First-principles data

Formula  Symmetry  System  observed  Method  Remark  Result
Na2PtO2  Immm  -  -  r²SCAN  -  magnetic moment 0.00 Bohr magnetons per atom
O<sub>2</sub>TeY<sub>2</sub>  #139  missing O atom (V<sub>O</sub>), defect formation energy minimized over growth conditions  -  r2SCAN with HSE06 band edges  further charges may be stable  energy of defect formation with the Fermi level at the gap centre -0.40 eV
InK<sub>3</sub>O<sub>7</sub>Si<sub>2</sub>  #194  -  -  r²SCAN  -  mean Bader atomic volume of potassium 18.7 Å^3; mean Bader atomic volume of indium 11.2 Å^3; mean Bader atomic volume of silicon 2.8 Å^3; mean Bader atomic volume of oxygen 16.1 Å^3
cesium beryllium vanadium oxide (CsBeVO<sub>4</sub>)  #216  (110) facet  -  r²SCAN  -  surface ionization energy 6.71 eV
Si0.5Ge0.5/Si0.3125Ge0.6875 on Si0.25Ge0.75(001)  -  -  -  HSE06 + SOC  -  conduction-band edge of Si<sub>0.3125</sub>Ge<sub>0.6875</sub> above that of Si<sub>0.5</sub>Ge<sub>0.5</sub> 0.190 eV; valence-band edge of Si<sub>0.5</sub>Ge<sub>0.5</sub> above that of Si<sub>0.3125</sub>Ge<sub>0.6875</sub> -0.114 eV; theoretical E<sub>g</sub>(Si<sub>0.5</sub>Ge<sub>0.5</sub>) 0.826 eV; theoretical E<sub>g</sub>(Si<sub>0.3125</sub>Ge<sub>0.6875</sub>) 0.902 eV
BaZrO3  I4/mcm  Zr vacancy, in the growth that favours it most  -  r2SCAN with HSE06 band edges  -  formation energy at the VBM for charge state +1 4.77 eV; formation energy at the VBM for charge state 0 6.09 eV; formation energy at the VBM for charge state -1 7.82 eV; formation energy at the VBM for charge state -2 9.54 eV; formation energy at the VBM for charge state -4 11.74 eV
La<sub>4</sub>N<sub>2</sub>Se<sub>3</sub>  #15  Mn substituting for La (Mn<sub>La</sub>), frac. coords [0.16, 0.42, 0.57], Wyckoff symbol 8f  -  r2SCAN+rVV10 with HSE06 band edges  further charges may be stable  (0/−) level relative to the valence band maximum 1.11 eV; (0/−) level's depth below the conduction band minimum 1.28 eV
aluminum nitride (AlN)  #136  -  AlN (P63mc): volume 10.43 Å³/atom (diffraction)  GGA-PBEsol  -  average volume per atom 10.9 Å3/atom
InAl2P2Bi  I-4m2  -  -  GGA-PBEsol  -  heat of formation -0.16 eV/atom
Cu5As  Cmme  -  -  r²SCAN  -  width of the hyperbolic frequency range 0.00 eV; average interband dielectric loss factor ε″ over the 800–2500 nm band 59
ordered Rb<sub>0.5</sub>K<sub>1.5</sub>MoO<sub>4</sub>  #164  -  -  HSE  -  theoretical smallest direct gap 6.02 eV; theoretical E<sub>g</sub> (with SOC) 6.01 eV
magnesium scandium hafnium oxide (MgSc<sub>2</sub>HfO<sub>6</sub>)  #148  -  -  r²SCAN  -  lowest zone-center optical phonon frequency (negative if imaginary) 133.9 cm-1; ⟨ε<sub>∞</sub>⟩ 3.860; n<sub>avg</sub> (long-wavelength limit, mean over directions) 1.965; signed birefringence (n<sub>ε</sub> − n<sub>ω</sub>) -0.314
scandium hafnium oxide (Sc<sub>2</sub>HfO<sub>5</sub>)  #12  -  -  r²SCAN  -  theoretical band-gap energy 4.15 eV
lithium cadmium gallium telluride (LiCd<sub>2</sub>GaTe<sub>4</sub>)  #121  -  -  r2SCAN+rVV10  -  G 14 GPa; Young's modulus of elasticity 37 GPa
calcium niobium selenide (CaNb<sub>3</sub>Se<sub>6</sub>)  #193  -  -  r²SCAN  -  unscreened Drude plasma energy 2.01 eV; lowest unscreened intraband plasma energy over electric-field directions 1.16 eV; lowest plasmon frequency 0.68 eV; above-plasmon transparency window width 1.02 eV; fraction of incident sunlight absorbed by an opaque specimen 68 %; light transmittance τ<sub>v</sub> of a 10 nm layer 34 %
intermetallic Co<sub>4</sub>AgNiAl<sub>2</sub>  #65  -  -  MACE-MPA-0 (machine-learned potential)  without LO-TO splitting  highest phonon wavenumber at q = 0 (without LO–TO splitting) 333 cm-1
intermetallic YbPt  #62  -  -  r²SCAN  -  bulk modulus K 94 GPa
AsBiNiO<sub>5</sub>  #2  -  -  HSE  -  maximum absolute site-projected moment within Ni spheres 1.73 Bohr magnetons
amorphous Si<sub>0.71</sub>Al<sub>0.29</sub>O<sub>0.397</sub>N<sub>0.972</sub>  -  -  -  r2SCAN+rVV10  a learned potential made the glass  density d 2.98 g cm⁻³
W2MoTe4Se2  P3m1  electrons  -  HSE06 + SOC  -  Seebeck coefficient at 300 K and a carrier concentration of 1e+18 cm⁻³ -422 μV K⁻¹; Seebeck coefficient at 300 K and a carrier concentration of 1e+19 cm⁻³ -232 μV K⁻¹; Seebeck coefficient at 300 K and a carrier concentration of 1e+20 cm⁻³ -71 μV K⁻¹
SrTiO3  R-3c  F on O's site  -  HSE  By its imaginary polar vibration the perfect crystal would distort at 0 K, and these numbers are for the undistorted form  (+/0) level relative to the valence band maximum 3.40 eV; (+/0) level's depth below the conduction band minimum 0.00 eV
junction between InP<sub>0.4375</sub>As<sub>0.5625</sub> and InP<sub>0.6875</sub>As<sub>0.3125</sub>, pseudomorphic on InP(110)  -  -  -  HSE06 + SOC  -  conduction-band edge of InP0.6875As0.3125 above that of InP0.4375As0.5625 0.094 eV; valence-band edge of InP0.4375As0.5625 above that of InP0.6875As0.3125 0.158 eV; theoretical E<sub>g</sub>(InP0.4375As0.5625) 0.791 eV; theoretical E<sub>g</sub>(InP0.6875As0.3125) 1.043 eV
Er3Si5 on Si(110), with segregated Al  -  -  -  r²SCAN  -  interface energy E<sub>int</sub> 0.59 J/m2
intermetallic La<sub>2</sub>Pd<sub>7</sub>PtAl<sub>6</sub>  #6  -  -  AM05  -  density of states N(E) averaged over approximately E<sub>F</sub> ± 0.4 eV 0.486 states/eV per atom